Calculated properties

Pd5AuZn4 in P4/mmm, tetragonal; r²SCAN; unscreened plasma energy of the conduction electrons 6.68 eV; lowest unscreened intraband plasma energy over electric-field directions 6.24 eV; −ε′/ε″ (633 nm) 0.65; percentage of solar radiation absorbed by an opaque slab 32 %; light transmittance τv of a 10 nm layer 35 %; hyperbolic bandwidth 0.00 eV
BaGaGe in P-6m2; HSE06 (remark: doubtful: it includes the strain energy of another functional's geometry); formation energy per atom -0.6 eV atom⁻¹
Cs2RbPdO2 in Pnnm, orthorhombic; r²SCAN+rVV10 shifted to the HSE06 gap; refractive index in the long-wavelength limit 2.02; optical dielectric constant 4.09; index of refraction n for 589 nm light 1.90; long-wavelength birefringence 0.070; birefringence Δn at 589 nm 0.342; direct absorption edge (α = 1 μm⁻¹) 1.85 eV
c-titanium disulfide, conduction-band electrons; HSE06 with spin–orbit coupling; 900 K Seebeck coefficient when doped to 1e+19 carriers per cubic centimeter -89 μV K⁻¹; 900 K Seebeck coefficient when doped to 1e+20 carriers per cubic centimeter -170 μV K⁻¹; 900 K Seebeck coefficient when doped to 1e+21 carriers per cubic centimeter -79 μV K⁻¹
CdZn6S7 in R3m, rhombohedral, Bi on the Zn site (site 2 of 6), 1 out of 18; AM05+U; net spin magnetisation per cell 1 Bohr magnetons; maximum local spin moment 0.421 Bohr magnetons
C10H8As3O6Ta in C2, monoclinic; rVV10; cell volume per atom 14 Å³ per atom
VRh3(110) (Pm-3m) on BaF2(111) (Fm-3m); r²SCAN+rVV10 with HSE06 band edges (remark: this method failed a lab check: a barrier's change between two metals on one substrate); φBn 2.63 eV; φBp 6.21 eV
CoFeS2 in Aem2, orthorhombic; r²SCAN+rVV10; phonon cut-off frequency ν_max 371 cm⁻¹; frequency of the uppermost LO branch as q → 0 371 cm⁻¹; average phonon wavenumber 227 cm⁻¹; ΘD from the first moment of the phonon DOS 436 K; largest gap in the phonon spectrum 34 cm⁻¹; ZPE 42.3 meV/atom
Gd3RuO7 in Cmcm, -0.75% biaxial strain in the (010) plane; PBEsol; cell volume per atom 13 Å³ per atom; vs experimental value: unstrained Gd3RuO7 (Cmcm): volume 13.11 Å³/atom (diffraction)
CdScAu in P-62m, hexagonal; LDA (remark: doubtful: it includes the strain energy of another functional's geometry); formation energy per atom -0.6 eV atom⁻¹
a-Si2N2O, N self-interstitial; HSE06 (remark: this method failed its lab check in oxides; a learned potential made the glass); standard deviation of the (+1/0) charge transition level above the VBM across sites 0.16 eV; standard deviation of the (0/-1) charge transition level above the VBM across sites 0.50 eV; standard deviation of the (-1/-2) charge transition level above the VBM across sites 1.02 eV; standard deviation of the (+1/-1) charge transition level above the VBM across sites 0.28 eV
RhIn3 in Cmcm; MACE-MPA-0 (machine-learned potential); formation energy per atom -0.3 eV atom⁻¹
La8PtAs3Te4 in R-3m, rhombohedral; r²SCAN+rVV10; Vzz at the As nucleus -1.47 ×10²¹ V/m²; asymmetry parameter of the electric field gradient at As 0.78; magnitude of CQ(As) 11.0 MHz; highest nuclear quadrupole resonance frequency of arsenic 6.05 MHz
BaV2Cl6 in P-31m; r²SCAN+U+rVV10; calculated VBM–CBM gap 3.1 eV
CsTlCu2BrCl3 in P1; PBEsol; formation energy per atom -0.9 eV atom⁻¹
MgPt2In in P4/mmm, tetragonal; LDA; cell volume per atom 16 Å³ per atom
Sc3Au in Pm-3n, cubic; HSE06; mean density of states in a window of roughly ±0.2 eV centred on EF 0.635 states/eV per atom
C6H12CaCoO12 in C2/c, monoclinic; r²SCAN+U+rVV10; formation energy relative to the convex hull 69 meV/atom; volumetric mass density 2.19 g cm⁻³
HfO2 (hafnium oxide) in Pmn21, orthorhombic; r²SCAN; bulk modulus K 249 GPa; vs experimental value: HfO2 (PbCl2 type, Pnma): bulk modulus 340 GPa
LaYCo4P4 in P4/mmm, tetragonal; r²SCAN; occupied Co 3d band center relative to the Fermi level -2.30 eV; P 3p orbital occupancy per atom 3.7; occupied P 3p band center relative to the Fermi level -4.82 eV
K2PbSnTe4 in I-42m; r²SCAN+rVV10; conduction-band effective mass parallel to the ab plane 0.65 m_0; conduction-band effective mass along c 0.19 m_0
TaCr2C in Cmmm; PBEsol+DMFT; highest long-lived on-site d-electron moment in the paramagnetic (PM) phase 0.285 Bohr magnetons; maximum equal-time d-shell moment 1.935 Bohr magnetons; quasiparticle mass enhancement 1/Z 1.243
PtP2O7 in P-1; r²SCAN; bulk/shear modulus ratio 1.81; compressional wave velocity 5.23 km s⁻¹; shear wave velocity 2.95 km s⁻¹; Debye-averaged speed of sound 3.28 km s⁻¹; Debye temperature 422 K; theoretical minimum κL 1.2 W m-1 K-1
Sr2Ir4SnSb3 in C222, orthorhombic, P on the Sb site (5-fold site), 1 out of 9; SevenNet-l3i5 (machine-learned potential); energy of substitution -0.5 eV